{"formula": "CoNi5Si3", "sg": "Amm2, no. 38", "xc": "r2SCAN", "volume [Å^3/atom]": 10.7}
{"formula": "CuFeSe4", "sg": "P2/m, no. 10", "xc": "r2SCAN", "volume [Å^3/atom]": 19.5}
{"formula": "Ni5Zn2", "sg": "Cccm, no. 66", "xc": "r2SCAN", "volume [Å^3/atom]": 11.6}
{"formula": "C2GeNb4Zn", "sg": "P-6m2, no. 187", "xc": "r2SCAN", "volume [Å^3/atom]": 14.5}
{"formula": "AuGaNi2", "sg": "P4/mmm, no. 123", "xc": "r2SCAN", "volume [Å^3/atom]": 12.9}
{"formula": "AsPRuSi", "sg": "Pmc21, no. 26", "xc": "PBEsol", "volume [Å^3/atom]": 16.0}
{"formula": "K2Mo3O10", "sg": "C2/c, no. 15", "xc": "revPBE", "remark": "it relaxed far from the starting structure", "volume [Å^3/atom]": 19.5, "observed": "volume 16.02 Å³/atom (diffraction)"}
{"formula": "MgSc2S3", "sg": "C2/m", "xc": "r2SCAN", "volume [Å^3/atom]": 17.7}
{"formula": "NiPtTi4", "sg": "P4/nmm, no. 129", "case": "superlattice period 2 + 2", "xc": "HSE06", "volume [Å^3/atom]": 15.1}
{"formula": "Al2N3Ti", "sg": "Cmmm, no. 65", "xc": "MACE-MPA-0 (machine-learned potential)", "volume [Å^3/atom]": 9.0}
{"formula": "Ag8In3Sb", "sg": "R3m, no. 160", "xc": "PBEsol", "volume [Å^3/atom]": 19.5}
{"formula": "W4TiC5", "sg": "Amm2", "xc": "HSEsol", "volume [Å^3/atom]": 10.2}
{"formula": "Mg2S2Se3Zn3", "sg": "R3m, no. 160", "xc": "r2SCAN", "volume [Å^3/atom]": 22.7}
{"formula": "Au4CoRu4", "sg": "I4/mmm, no. 139", "case": "biaxially strained by -2.4% in the (100) plane", "xc": "HSE06", "remark": "doubtful", "volume [Å^3/atom]": 15.2}
{"formula": "ordered Mg0.4Zn0.6Te", "sg": "I-4m2, no. 119", "case": "uniaxial [110] strain of +0.75%", "xc": "LDA", "volume [Å^3/atom]": 29.8}
{"formula": "Mg3ZnTi2O8", "sg": "R-3m", "xc": "SevenNet-l3i5 (machine-learned potential)", "volume [Å^3/atom]": 10.9}
{"formula": "Mg3Ir", "sg": "Pnma", "xc": "r2SCAN", "volume [Å^3/atom]": 18.9, "observed": "Mg3Ir (P63/mmc): volume 18.43 Å³/atom (diffraction)"}
{"formula": "Sc3MnCu2", "sg": "P4/mmm", "xc": "r2SCAN", "volume [Å^3/atom]": 17.8}
{"formula": "AmO4SrTi", "sg": "I4mm, no. 107", "xc": "r2SCAN+U", "volume [Å^3/atom]": 13.5}
{"formula": "CdHg2STe3Zn", "sg": "Cm, no. 8", "xc": "rev-vdW-DF2", "volume [Å^3/atom]": 32.2}
{"formula": "LaSc4In5", "sg": "P4/mmm", "xc": "r2SCAN", "volume [Å^3/atom]": 23.9}
{"formula": "AlCu2Ta", "sg": "Cm, no. 8", "xc": "r2SCAN", "volume [Å^3/atom]": 13.7}
{"formula": "Ba5Si4", "sg": "C2/m, no. 12", "xc": "r2SCAN", "volume [Å^3/atom]": 33.6}
{"formula": "SrAu2Zn3", "sg": "C2/m", "xc": "r2SCAN", "volume [Å^3/atom]": 20.6}